Computed values

compound  space group  case  method  remark  calculated band gap [eV]  experiment
tetragonal IrRhIn₄  P4/mmm, No. 123  -  r2SCAN  -  0.00  -
C4H14N2O10Te2V2  P21/c  -  HSE06  -  4.30  -
tetragonal TaMo₂B₂  P4/mbm, No. 127  biaxially strained by +0.8% in the (001) plane  r²SCAN+SOC  -  0.00  -
tetragonal BaPbTeSe  P4/mmm, No. 123  -  HSE06  -  1.44  -
Dion–Jacobson RbNaCa₂Nb₄O₁₃  -  -  r2SCAN  -  2.09  -
PbCd3Se2S2  C2  +4.5% shear strain between [001] and [010]  B3LYP  -  2.55  -
tetragonal Li₂KICl₂  I-42m, No. 121  constrained to the Li₂TlICl₂ lattice  HSE06  -  5.55  -
hexagonal NaBC₅  P-6m2, No. 187  -  DD-RSH-CAM  -  0.73  -
monoclinic CaFeSiO₄·H₂O  Cc, No. 9  -  HSE06  -  3.35  -
Sc3ZnC  Cmcm  on the lattice of Sc3ZnO  r2SCAN  -  0.00  -
hexagonal GdH₃ (gadolinium trihydride)  P6₃/mmc, No. 194  -  HSE06  -  0.00  GdH3 (P-3c1): optical gap = 2.55 eV (at an unstated temperature, by optical transmission, on a film)
cubic Ba₂MgUO₆  Fm-3m, No. 225  biaxially strained by +1% in the (111) plane  r²SCAN+SOC  -  2.00  -
Cu4O3  I41/amd  -  PBEsol  -  0.00  Cu4O3 (I41/amd): band gap = 1.34 eV (film, UV-visible transmission)
monoclinic ordered ZnTe₀.₅Se₀.₅  Cm, No. 8  -  HSE06  -  2.11  ZnTe0.5Se0.5 (alloy, F-43m): band gap = 2.3 eV
tetragonal Na₂MnSnS₄  I-4, No. 82  -  r²SCAN+rVV10  doubtful: it relaxed to a cell whose proportions differ from the given one's by over 8%  1.93  NaSn0.5Mn0.5S2 (alloy, trigonal, R-3m): band gap = 0.7 eV
kesterite-type CZTS  -  -  HSE06  -  1.31  -